DFT results

Formula; Symmetry; System; Method; Remark; Result; measured
Y₄HfN₅; I4, #79; (101) facet, N termination above Y and N and, on the other side, Y termination above N, Y, N and Hf; r2SCAN meta-GGA; -; "average surface energy 2.01 J m⁻²; half the trace of the mean surface stress tensor (tensile positive) 0.3 N/m"; -
Ta5Nb4W; P4/mmm; -; r2SCAN meta-GGA; -; "G-modulus 51.7 GPa; Young's modulus 143 GPa; Poisson's ratio ν 0.38; theoretical density 13.6 g cm⁻³; bulk modulus of elasticity 199 GPa; Ranganathan–Ostoja-Starzewski anisotropy index 0.12"; -
GaCrSe₃; Pnma, #62; -; r2SCAN meta-GGA; -; "linear pressure coefficient of Eg 7.0 meV/GPa; theoretical band-gap deformation potential dE_g/d ln V -0.24 eV; theoretical direct band gap deformation potential ∂Eg,dir/∂ln V -0.22 eV; slope of ln(magnetic moment) vs. ln(volume) 0.33; bulk modulus of elasticity 34.7 GPa"; -
ScZrZn; I4mm, #107; -; r2SCAN meta-GGA; -; "L* 79; a* (CIELAB colour) 3; b* -1; CIE 1976 a,b chroma 3"; -
Sr₂GeN₂F₂; P3̄m1, #164; -; r2SCAN+D3(BJ); -; theoretical minimum direct band gap 2.210 eV; -
Y3O; P6322; -; r2SCAN meta-GGA; -; K0 69 GPa; -
Sc₆Ir₅Sn; Immm, #71; -; r2SCAN meta-GGA; -; "Sn 5p orbital occupancy per atom 3.1; tin 5p band centre (filled states only, Fermi level at zero) -3.58 eV"; -
AgAlP₂S₆; Fdd2, #43; -; r2SCAN meta-GGA; -; "electronic dielectric constant 5.12; ε_ion 4.61; refr. index 2.26; birefringence magnitude 0.323; electronic zero-frequency reflectivity R(0) 0.150; electronic polarisability 30.9 Å³ per formula unit"; -
Ca₆N₂Se₃; R3̄c, #167; -; r2SCAN meta-GGA; without LO-TO splitting; ω_max(Γ) 546 1/cm; -
Pt5Si; C2/m; -; r2SCAN meta-GGA; -; worst-axis ρ0λ 14.1 ×10⁻¹⁶ Ω m²; -
Sr₂LaSi₄; Immm, #71; -; r2SCAN meta-GGA; -; density of states at the Fermi level 0.48 per eV per atom; -
Li4CoCuN2; P6/mmm; -; r2SCAN+rVV10; -; "largest local moment 1.55 μB; magnetisation μ0M 0.00 T; energy of the lowest non-ferromagnetic order relative to the ferromagnetic state -60 meV per magnetic atom"; -
Cd₂MgS₂Se; Imm2, #44; -; GGA-PBEsol; -; harmonic average of the effective mass of holes over crystal directions 0.385 m_0; -
tetragonal Bi₂O₂Te(103) covered by cubic Y₃Al₅O₁₂(110); -; -; r2SCAN+rVV10 with HSE06 band edges; -; "valence band offset of Y₃Al₅O₁₂ with respect to Bi₂O₂Te -2.82 eV; conduction band offset of Y₃Al₅O₁₂ with respect to Bi₂O₂Te 3.22 eV"; -
C15 HfV2; Fd-3m; -; DFT-LDA; -; K0 169 GPa; bulk modulus 117 GPa (sound velocity)
CaFe₃F₉; P2₁/m, #11; -; r2SCAN+U shifted to the HSE06 gap; -; "theoretical onset–gap separation (E_onset − E_gap) 1.99 eV; optical absorption edge at 10 μm⁻¹ (direct transitions only) 3.71 eV; absorption coefficient at 589 nm from direct transitions 0.00 per μm; ideal solar cell efficiency η (thickness L = 0.5 μm, direct absorption) 2.4 %"; -